First-principles data

r2SCAN gives Ca2Pd3Sb (space group R-3m) a density of states at the Fermi level with spin-orbit coupling of 0.41 per eV per atom.
r2SCAN predicts that MgZn6Ga8 (space group R-3) has a nearest-neighbour Zn–Ga distance of 2.58 angstrom and a nearest-neighbour Mg–Zn distance of 2.86 angstrom.
r²SCAN+U gives Mg(VO)2(PO4)2 (space group P21/c) (remark: without LO-TO splitting) a highest phonon wavenumber at q = 0 (without LO–TO splitting) of 1157 cm^-1.
r²SCAN+DMFT at 600 K with a fixed double counting, paramagnetic gives Ni2Co2SeS7 (space group Pm) a calculated paramagnetic-phase band gap from dynamical mean-field theory of 0.0 eV and a largest long-lived local moment along one axis in paramagnetic DMFT of 0.60 Bohr magnetons.
r2SCAN gives ThAsS (space group P4/nmm) a density of states at the Fermi energy of 0.34 per eV per atom.
r²SCAN+U+rVV10 predicts that RbSrMnCl5 (space group C2/c) has a me* of 0.46 m0.
r2SCAN predicts that CaLa2Co (space group R3m) (remark: the magnetic order is undecided) has a maximum magnetic moment on an individual atom of 0.08 Bohr magnetons, a magnetization of 0.03 T and an unsigned degree of spin polarisation at EF of 2 %.
r²SCAN+rVV10 with HSE06 band edges gives a vacant Ba site in rocksalt BaTe a number of unpaired electrons in the -1 charge state of 1 and a number of unpaired electrons in the -2 charge state of 0.00.
r2SCAN gives LiGe2P3 (space group Imm2) a transverse wave speed cT in a polycrystalline solid of 3.220 km/s and a Debye temperature (elastic) of 390.1 K.
When TmPt3 (Pm-3m) is measured, the formation enthalpy is -364.4 kJ/mol (powder, direct synthesis calorimetry). HSE06 predicts that L12 TmPt3 has a formation energy per atom of -1.19 eV atom⁻¹.
MACE-MPA-0 (machine-learned potential) predicts that V5RhZn2 (space group P-4m2) has a Voigt–Reuss–Hill shear modulus of 55.12 GPa, an aggregate Young's modulus Y (VRH) of 146.8 GPa, a single-crystal elastic constant C11 of 238.4 GPa, a single-crystal elastic constant C12 of 75.98 GPa, a single-crystal elastic constant C13 of 105.4 GPa and a single-crystal elastic constant C33 of 264.9 GPa.
HSE06 predicts that Ag2AuSb (space group I4/mmm) has a calculated fundamental gap including spin–orbit effects of 0.00 eV.
LAK gives La3FeO6 (space group Cmc21) (spins ferromagnetic) (remark: doubtful: it includes the strain energy of another functional's geometry) a formation energy per atom of -3.37 eV atom⁻¹.
r2SCAN predicts that Ca2ZrF8 (space group I-42m) has a me* of 11.00 m0.
r²SCAN+rVV10 predicts that (B2H4Br2)(H2) (space group P-1) has a nearest-neighbour spacing d(H–H) of 0.75 angstrom, a nearest-neighbour B–H distance of 1.18 angstrom and a nearest-neighbour B–Br distance of 1.94 angstrom.
r²SCAN+U predicts that LiCaTiF6 (space group Cc) has a net magnetic moment μ of 0.11 Bohr magnetons per atom.
r2SCAN gives C5H4O2N4 (space group P-1) a r2SCAN band gap before spin-orbit correction of 3.34 eV.
HSE06 predicts that Si at the O position in InGaZnO₄ glass (mean value for the sites sampled) (remark: this method failed its lab check; a learned potential made the glass; only 1 of 6 sites gave a value) has a transition level ε(2−/−) measured from the VBM of 2.73 eV and a transition level ε(2−/−) measured down from the CBM of -0.03 eV.
r2SCAN gives Hf3Ir2CuAl3 (space group P-62m) a Cu quadrupolar coupling constant CQ (absolute value) of 20.8 MHz, a highest ν_NQR(Cu) of 10.4 MHz, a zz component of the Al electric-field-gradient tensor in its principal axis system of 1.66 ×10²¹ V/m², a quadrupole asymmetry parameter for aluminum of 0.92, an Al quadrupolar coupling constant CQ (absolute value) of 5.87 MHz and a highest ν_NQR(Al) of 1.57 MHz.
a test of r²SCAN+U's magnetic order (no splitting calculated) predicts that CuMoO4 (space group I41md) (remark: not an altermagnet) has a mean AM spin splitting at the HSE06 level of 0.000 eV.
r²SCAN+rVV10 predicts that Ba3YTe4 (space group P2/c) has a Te 5p-band center vs. EF (occupied states) of -3.56 eV.
r2SCAN predicts that Mg6Ir2Pt (space group P-3m1) has an abs. cross section per particle volume (small sphere in water, 400–700 nm) of 18 μm²/μm³ and an abs. cross section per particle volume (small sphere in water, 700–1350 nm) of 5.3 μm²/μm³.
r2SCAN gives Y2Sc2Ge2O (space group I4/mmm) a nearest-neighbour Sc–O distance of 2.11 angstrom, a nearest-neighbour Y–O distance of 2.71 angstrom and a nearest-neighbour Sc–Ge distance of 2.92 angstrom.
r²SCAN+U gives CrP2O6 (space group C2/c) a nearest-neighbour P–O distance of 1.49 angstrom and a nearest-neighbour Cr–O distance of 1.99 angstrom.